What is the electron affinity of cobalt? It is 0.66 eV. The electron affinity of nickel is 1.16 eV. The electron affinity of copper is 1.24 eV. Zinc has no positive electron affinity: its atomic anion is unbound.